Computed values

Task: estimate the HSE06 + SOC result for n-type carriers in Mg3Te2Se (Cc).
Answer: max. power factor/τ (T = 300 K) 5.4 ×10¹⁰ W/(m K² s), max. power factor/τ (T = 600 K) 18 ×10¹⁰ W/(m K² s) and max. power factor/τ (T = 900 K) 31 ×10¹⁰ W/(m K² s)

Q: What does r2SCAN + SOC give for NaMgSb (P4/nmm)?
A: The S (undoped, 600 K) is -212 μV/K and the S (undoped, 900 K) is -189 μV/K.

Q: What does r2SCAN+U+rVV10 give for C2H18CoN2O12S2 (P-1)?
A: The per-atom electron population of the occupied N(2p) states is 3.9, the occupied N 2p band center relative to the valence band maximum is -7.49 eV, the per-atom electron population of the occupied H(1s) states is 0.5, the occupied H 1s band center relative to the valence band maximum is -7.00 eV, the per-atom electron population of the occupied Co(3d) states is 7.2 and the occupied Co 3d band center relative to the valence band maximum is -2.10 eV.

Q: What does DFT (r2SCAN) give for Ba5SrPt4 (C2/m)?
A: The per-atom electron population of the occupied Ba(5p) states is 6.0, the occupied Ba 5p band centre relative to EF is -13.96 eV, the per-atom electron population of the occupied Pt(5d) states is 9.6 and the occupied Pt 5d band centre relative to EF is -2.65 eV.

Task: estimate the r2SCAN + SOC result for Hf2NbCo (P4/mmm).
Answer: spin-only saturation magnetization μ₀M_s 0.15 T

Experimentally, LiGaO2 (Pna21) has a thermal conductivity of 17 W/(m K) (single crystal, 295 K, 3-omega).
Task: estimate the DFT (PBEsol) result for lithium gallium oxide (I41/amd) (remark: doubtful: two programs disagree under PBEsol).
Answer: κL,c(300 K) 8.551 W/(m K)

Task: estimate the r2SCAN with HSE06 band edges result for Mg on Er's site in NaErO2 (C2/c) (site 4e at 0 0.31 0.25) (remark: further charges may be stable; 4f levels left out).
Answer: (0/-) defect level above the top of the valence band 1.18 eV and (0/-) defect level below the bottom of the conduction band 4.69 eV

Task: estimate the DFT (r2SCAN) result for Cu7Ag (P4/mmm).
Answer: unscreened plasma energy of the conduction electrons 8.62 eV, negative of the ratio of the real to the imaginary part of the permittivity at 633 nm 1.4, solar-weighted absorptance of an optically thick sample 19 %, fraction of daylight transmitted by a 10-nm-thick film 41 %, bandwidth of hyperbolic dispersion 0.00 eV and average interband contribution to Im(ε) in the 800–2500 nm range 2.8

Q: What does DFT (r2SCAN) give for C11b Ti2Pd(101) surface (terminated by Ti over Pd)?
A: The electron work function is 3.24 eV.

Q: What does DFT (r2SCAN) give for NaRa2NpO6 (Fm-3m)?
A: The avg. Bader vol. (Na) is 7.5 Å3, the avg. Bader vol. (Ra) is 27.1 Å3, the avg. Bader vol. (Np) is 12.7 Å3 and the avg. Bader vol. (O) is 14.9 Å3.

Task: estimate the DFT (r2SCAN) result for CaPbTe2 (R-3m) (temperature: 300).
Answer: r2SCAN Boltzmann-transport lattice thermal conductivity κl along the best-conducting direction at room temperature 1.40 W/(m K), isotope-pure κph at room temperature, averaged over directions (BTE, r2SCAN) 1.38 W/(m K), r2SCAN BTE 4ph share of heat-carrying phonon scattering at room temperature 15.6 %, κ-weighted median phonon MFP (r2SCAN, BTE, 300 K) 15.6 nm, κ_lat along the a axis at room temperature from the phonon Boltzmann equation in r2SCAN 1.36 W/(m K) and κ_lat,b (300 K, BTE, r2SCAN) 1.36 W/(m K)

Q: What does r2SCAN+rVV10 with HSE06 band edges give for a gallium self-interstitial in InGa2Sb3 (Cc) (remark: further charges may be stable)?
A: The (+/0) defect level above the top of the valence band is 0.64 eV and the (+/0) defect level below the bottom of the conduction band is 0.00 eV.

Q: What does DFT (r2SCAN) give for BaPd3In2 (P6/mmm)?
A: The unscreened plasma energy of the conduction electrons is 4.60 eV, the lowest of the three principal unscreened plasma energies is 2.50 eV, the lowest plasmon energy ħω_pl is 9.97 eV, the negative of the ratio of the real to the imaginary part of the permittivity at 633 nm is 0.61 and the solar-weighted absorptance of an optically thick sample is 40 %.

Q: What does DFT (r2SCAN) give for K2RhO3 (P63/mcm)?
A: The electron effective mass along [001] is 5.1 m₀.

Task: estimate the hybrid DFT (HSE06) result for an arsenic atom occupying an antimony lattice site (site 3 of 5) in InGaAl3Sb5 (R3m) (1 in every 20 substituted).
Answer: calculated maximum gap around the Fermi energy 0.795 eV and calculated E_LUMO − E_HOMO 0.795 eV

Task: estimate the r2SCAN and HSE06 result for BaRuSbO6 (P312).
Answer: ωLO,max 684 cm⁻¹